CeCuGe in P63/mmc, +1.6% equibiaxial strain in (0001), other strain components zero by DFT-r2SCAN => net magnetic moment μ 0.3 Bohr magnetons per atom [observed: unstrained CeCuGe (P63/mmc): saturation moment per atom 0.4 μB (powder, 4.2 K, magnetization to 35 T extrapolated to zero field)]
Ca2RhGe in Amm2 by DFT-r2SCAN => ρλ along the worst axis 85.7 ×10⁻¹⁶ Ω m²
Ta3Ru3AgAl in Pmm2, fixed Mo3Ru3AgAl cell by DFT-PBEsol => incompressibility 288 GPa
Zr2WTiTe8 in C2/m, isolated sheet, 1L by MS-B86bl => electronic density of states near the Fermi level (within about 0.2 eV) 0.630 states/eV per atom
Ir2In2Ga in Immm by DFT-r2SCAN => ρλ along the worst axis 20.2 ×10⁻¹⁶ Ω m²
RhSi3P2 in P1 by DFT-r2SCAN => electron m* at 7° relative to [101] 0.15 m0, electron m* at 25° relative to [1−1−1] 0.91 m0, electron effective mass at 10° from the normal to the ac plane 1.3 m0
BaCuF5 in Immm by DFT-HSE06 => calculated lowest direct bandgap 2.47 eV, calculated E_gap with SO coupling 2.47 eV
Mg2PdAu in Fm-3m by DFT-r2SCAN => elastic modulus c11 118 GPa, elastic modulus c12 90.7 GPa, elastic modulus c44 60.6 GPa
amorphous 85.1HfO2·14.9Sc2O3 by r2SCAN+rVV10 (remark: a learned potential made the glass) => density 8.17 g cm⁻³
ordered CuAlSe1.5S0.5 in C2, As substituting for Se by r2SCAN, against HSE06's band edges => ionization energy of the deepest defect level, measured from the nearer band edge 1.06 eV, acceptor level above the VBM 1.06 eV, classical barrier for nonradiative carrier capture 2.99 eV, peak position of the acceptor luminescence band 1.26 eV
KNaRuCl6 in P-31c by DFT-HSE06 => calculated energy gap 1.9 eV
YTiIr2 in Fm-3m by DFT-r2SCAN => Im ε_inter at ħω = 3 eV 15, Im ε_inter at ħω = 5 eV 9.4